Task: estimate the r²SCAN+rVV10 result for CaTl2O2 (R-3m).
Answer: electron band mass 0.89 m_0

Task: estimate the r²SCAN result for Sr2Au3Ga5 (No. 72).
Answer: total magnetic moment per atom 0.00 Bohr magnetons per atom

Q: What does r²SCAN give for LiIn5P4Te2 (No. 160)?
A: The shear modulus is 15 GPa and the elastic modulus (E) is 40 GPa.

Q: What does LDA give for Bi3AlO (No. 221)?
A: The cell volume per atom is 23.7 Å^3/atom.

Q: What does r²SCAN give for Sr3Ir2O7 (No. 13)?
A: The largest on-site spin moment (sphere-integrated) is 0.35 μ_B.
Experiment gives Sr3Ir2O7 (tetragonal Ruddlesden-Popper n=2, Ccce) an ordered moment of 0.52 μB (for Ir, neutron diffraction).

Q: What does GGA-PBEsol give for Mn2Ga2Si (No. 164)?
A: The electronic mean free path λ at room temperature weighted by contribution to the current is 3.7 nm and the current spin polarization (majority spin positive) is 6 %.

Q: What does r²SCAN give for CoZn (No. 129)?
A: The ratio of absorption cross-section to particle volume for a small sphere suspended in water at wavelengths of 400 to 700 nm is 16 μm²/μm³ and the ratio of absorption cross-section to particle volume for a small sphere suspended in water at wavelengths of 700 to 1350 nm is 4.6 μm²/μm³.

Task: estimate the r²SCAN result for ordered Ta0.5Nb1.5Ga (No. 65).
Answer: ΔEf -0.28 eV per atom